{"compound": "InScBa2S5", "space_group": "Cmc2_1, No. 36", "method": "r2SCAN+rVV10", "C_v(50 K) [J/(mol K)]": 65.7, "C_v(100 K) [J/(mol K)]": 135.0, "C_v(200 K) [J/(mol K)]": 191.7, "C_v(298 K) [J/(mol K)]": 208.8, "C_v(600 K) [J/(mol K)]": 220.5, "C_v(1000 K) [J/(mol K)]": 223.2}
{"compound": "Co4Zr3Hf", "space_group": "Pmmm, No. 47", "method": "r²SCAN", "energy above the ground-state hull [meV/atom]": 2, "cohesive energy (E_coh) [eV/atom]": 5.63, "electronic DOS g(E_F) [per eV per atom]": 0.50, "bare electronic specific heat coefficient γ [mJ/(mol K²)]": 9.44, "crystal density [g/cm^3]": 8.72, "ΔE_f with SOC [eV/atom]": -0.343}
{"compound": "PtTmAs", "space_group": "P6_3/mmc, No. 194", "method": "r²SCAN", "remark": "4f levels left out", "energy above the ground-state hull [meV/atom]": 29, "electronic DOS g(E_F) [per eV per atom]": 0.20, "bare electronic specific heat coefficient γ [mJ/(mol K²)]": 1.44, "crystal density [g/cm^3]": 12.5, "ΔE_f with SOC [eV/atom]": -1.332}
{"compound": "AgCu5Pd6", "space_group": "Cmmm, No. 65", "method": "r²SCAN", "energy above the ground-state hull [meV/atom]": 34, "cohesive energy (E_coh) [eV/atom]": 3.99, "electronic DOS g(E_F) [per eV per atom]": 0.44, "bare electronic specific heat coefficient γ [mJ/(mol K²)]": 12.4, "crystal density [g/cm^3]": 10.71}
{"compound": "CrMn2GeN", "space_group": "I4/mcm, No. 140", "method": "PBEsol+DMFT", "Sommerfeld coefficient γ [mJ/(mol K²)]": 57.00}
{"compound": "Cu5Ni2", "space_group": "R-3m, No. 166", "method": "PBEsol+DMFT", "Sommerfeld coefficient γ [mJ/(mol K²)]": 21.658}
{"compound": "NbTi4C4", "space_group": "I4/m, No. 87", "method": "r²SCAN", "C_v(50 K) [J/(mol K)]": 10.8, "C_v(100 K) [J/(mol K)]": 47.7, "C_v(200 K) [J/(mol K)]": 117.9, "C_v(298 K) [J/(mol K)]": 160.2, "C_v(600 K) [J/(mol K)]": 204.3, "C_v(1000 K) [J/(mol K)]": 216.9}
{"compound": "Ni2CoFeMn4", "space_group": "Pmmm, No. 47", "system": "1/1 superlattice", "method": "PBEsol+DMFT", "Sommerfeld coefficient γ [mJ/(mol K²)]": 88.24}
{"compound": "Ba3Bi2FeO9", "space_group": "P-3m1", "method": "r2SCAN+U", "energy above the ground-state hull [meV/atom]": 12, "electronic DOS g(E_F) [per eV per atom]": 0.08, "bare electronic specific heat coefficient γ [mJ/(mol K²)]": 2.7, "crystal density [g/cm^3]": 7.64, "ΔE_f with SOC [eV/atom]": -2.072}
{"compound": "Ga5CoLu", "space_group": "P4/mmm, No. 123", "experiment": "Sommerfeld coefficient = 5.999 mJ/(mol K²) (roughly, on a single crystal)", "method": "PBEsol+DMFT", "Sommerfeld coefficient γ [mJ/(mol K²)]": 4.823}
{"compound": "infinite-layer CuCaO2", "system": "+2% strain applied along the [100] axis", "method": "PBEsol+DMFT", "Sommerfeld coefficient γ [mJ/(mol K²)]": 3.960}
{"compound": "Fe2SeS3", "space_group": "Pm", "method": "r²SCAN", "vibrational entropy at 50 K [J/(mol K)]": 2.4, "vibrational entropy at 100 K [J/(mol K)]": 19.2, "vibrational entropy at 200 K [J/(mol K)]": 72.0, "vibrational entropy at 298 K [J/(mol K)]": 118.2, "vibrational entropy at 600 K [J/(mol K)]": 213.6, "vibrational entropy at 1000 K [J/(mol K)]": 288.0}
{"compound": "Sr2Mn3O8", "space_group": "C2/m", "method": "r2SCAN+U", "vibrational entropy at 50 K [J/(mol K)]": 12, "vibrational entropy at 100 K [J/(mol K)]": 48, "vibrational entropy at 200 K [J/(mol K)]": 139, "vibrational entropy at 298 K [J/(mol K)]": 225, "vibrational entropy at 600 K [J/(mol K)]": 417, "vibrational entropy at 1000 K [J/(mol K)]": 575}
{"compound": "Al3PAs2", "space_group": "Imm2, No. 44", "method": "GGA-PBEsol", "lowest zone-center optical phonon frequency (negative if imaginary) [cm-1]": 91.98, "average high-frequency dielectric constant": 9.140, "α_V/3 (300 K) [ppm/°C]": 3.522, "Grüneisen constant γ at 300 K": 0.500, "heat capacity at constant pressure (300 K) [J/(mol K)]": 129.90, "entropy at 298.15 K [J/(mol K)]": 153.42}
{"compound": "Zn3Zr3C", "space_group": "Fd-3m, No. 227", "method": "r²SCAN", "Cp at 300 K [J/(mol K)]": 163.1, "specific heat (300 K) [J g⁻¹ K⁻¹]": 0.339, "C_el [J/(mol K)]": 2.8}
{"compound": "Mg6ScY5", "space_group": "Cmmm, No. 65", "method": "r²SCAN", "energy above the ground-state hull [meV/atom]": 7, "cohesive energy (E_coh) [eV/atom]": 3.00, "electronic DOS g(E_F) [per eV per atom]": 1.05, "bare electronic specific heat coefficient γ [mJ/(mol K²)]": 29.6, "crystal density [g/cm^3]": 3.25}
{"compound": "FeMnSc2Ge2", "space_group": "Ibam, No. 72", "method": "r²SCAN", "energy above the ground-state hull [meV/atom]": 13, "cohesive energy (E_coh) [eV/atom]": 4.58, "electronic DOS g(E_F) [per eV per atom]": 0.34, "bare electronic specific heat coefficient γ [mJ/(mol K²)]": 4.80, "crystal density [g/cm^3]": 5.62}
{"compound": "Cr2V2C3", "space_group": "Cmcm, No. 63", "system": "double counting: fixed, bands: r2scan, kelvin: 600", "method": "r2SCAN+DMFT at 600 K with a fixed double counting", "magnetic-ion character at the poorer band edge in DMFT, set to 0 if gapless or if a wide band determines the gap [%]": 0.00, "electronic heat capacity coefficient by DMFT [mJ/(mol K²)]": 13.09}
{"compound": "Be5Au", "space_group": "F-43m, No. 216", "method": "r²SCAN", "vibrational entropy at 50 K [J/(mol K)]": 7.2, "vibrational entropy at 100 K [J/(mol K)]": 23.4, "vibrational entropy at 200 K [J/(mol K)]": 62.4, "vibrational entropy at 298 K [J/(mol K)]": 100.2, "vibrational entropy at 600 K [J/(mol K)]": 186.6, "vibrational entropy at 1000 K [J/(mol K)]": 259.2}
{"compound": "Co2ScP2", "space_group": "I4/mmm, No. 139", "method": "r²SCAN", "energy above the ground-state hull [meV/atom]": 9, "cohesive energy (E_coh) [eV/atom]": 5.03, "electronic DOS g(E_F) [per eV per atom]": 0.33, "bare electronic specific heat coefficient γ [mJ/(mol K²)]": 3.85, "crystal density [g/cm^3]": 5.89}
{"compound": "TaSn2", "space_group": "I4/mcm", "method": "r²SCAN", "energy above the ground-state hull [meV/atom]": 81, "cohesive energy (E_coh) [eV/atom]": 4.78, "electronic DOS g(E_F) [per eV per atom]": 0.59, "bare electronic specific heat coefficient γ [mJ/(mol K²)]": 4.20, "crystal density [g/cm^3]": 10.39, "ΔE_f with SOC [eV/atom]": 0.041}
{"compound": "Al5GaN5P", "space_group": "R3, No. 146", "method": "PET-OMAD-S (machine-learned potential)", "lowest zone-center optical phonon frequency (negative if imaginary) [cm-1]": 168.9, "α_V/3 (300 K) [ppm/°C]": 3.623, "Grüneisen constant γ at 300 K": 0.738, "heat capacity at constant pressure (300 K) [J/(mol K)]": 205.9, "entropy at 298.15 K [J/(mol K)]": 163.6}
{"compound": "In2ZnAg2S5", "space_group": "C222_1, No. 20", "method": "r2SCAN+rVV10, harmonic", "ratio of the frequencies just above and just below the lowest phonon gap in r2SCAN (1 for a gapless spectrum)": 1.32, "DFT-r2SCAN zero point energy [meV/atom]": 33.8, "r²SCAN-calculated S_vib at 298 K [J/(mol K)]": 361}
{"compound": "Ni4SmSi", "space_group": "Cmmm, No. 65", "method": "r²SCAN", "energy above the ground-state hull [meV/atom]": 0.0, "electronic DOS g(E_F) [per eV per atom]": 0.62, "bare electronic specific heat coefficient γ [mJ/(mol K²)]": 8.70, "crystal density [g/cm^3]": 8.42}
{"compound": "La2GeO4(CO3)", "space_group": "P-1", "method": "r²SCAN", "C_v(50 K) [J/(mol K)]": 37, "C_v(100 K) [J/(mol K)]": 96, "C_v(200 K) [J/(mol K)]": 161, "C_v(298 K) [J/(mol K)]": 196, "C_v(600 K) [J/(mol K)]": 242, "C_v(1000 K) [J/(mol K)]": 261}
{"compound": "ReLuRa2O6", "space_group": "Fm-3m, No. 225", "method": "r²SCAN", "energy above the ground-state hull [meV/atom]": 0.0, "cohesive energy (E_coh) [eV/atom]": 6.04, "electronic DOS g(E_F) [per eV per atom]": 0.43, "bare electronic specific heat coefficient γ [mJ/(mol K²)]": 10.2, "crystal density [g/cm^3]": 10.19, "ΔE_f with SOC [eV/atom]": -2.846}
{"compound": "AgCu4La", "space_group": "F-43m, No. 216", "method": "r²SCAN", "energy above the ground-state hull [meV/atom]": 9, "cohesive energy (E_coh) [eV/atom]": 3.88, "electronic DOS g(E_F) [per eV per atom]": 0.42, "bare electronic specific heat coefficient γ [mJ/(mol K²)]": 5.94, "crystal density [g/cm^3]": 8.71}
{"compound": "Cd2Pd3MnTi2", "space_group": "Fmmm, No. 69", "method": "PBEsol+DMFT", "Sommerfeld coefficient γ [mJ/(mol K²)]": 32.056}
{"compound": "PbCl2-type stannous chloride (SnCl2)", "experiment": "heat capacity = 79.33 J/(mol K) (298 K)", "method": "r2SCAN+rVV10", "C_v(50 K) [J/(mol K)]": 34.2, "C_v(100 K) [J/(mol K)]": 57.0, "C_v(200 K) [J/(mol K)]": 69.3, "C_v(298 K) [J/(mol K)]": 72.3, "C_v(600 K) [J/(mol K)]": 74.1, "C_v(1000 K) [J/(mol K)]": 74.7}
{"compound": "NiPt4(110) surface", "space_group": "I4/m, No. 87", "system": "thickness t = 12.9 Å", "method": "PBEsol+DMFT", "Sommerfeld coefficient γ [mJ/(mol K²)]": 35.840}
{"compound": "Co2ZrSc", "space_group": "P4/mmm, No. 123", "method": "r²SCAN", "energy above the ground-state hull [meV/atom]": 5, "cohesive energy (E_coh) [eV/atom]": 5.13, "electronic DOS g(E_F) [per eV per atom]": 0.41, "bare electronic specific heat coefficient γ [mJ/(mol K²)]": 3.84, "crystal density [g/cm^3]": 6.59}
{"compound": "Ta3Pd", "space_group": "Pm-3n", "method": "r²SCAN", "lowest zone-center optical phonon frequency (negative if imaginary) [cm-1]": 79.49, "α_V/3 (300 K) [ppm/°C]": 6.120, "Grüneisen constant γ at 300 K": 1.705, "heat capacity at constant pressure (300 K) [J/(mol K)]": 99.76, "entropy at 298.15 K [J/(mol K)]": 157.40}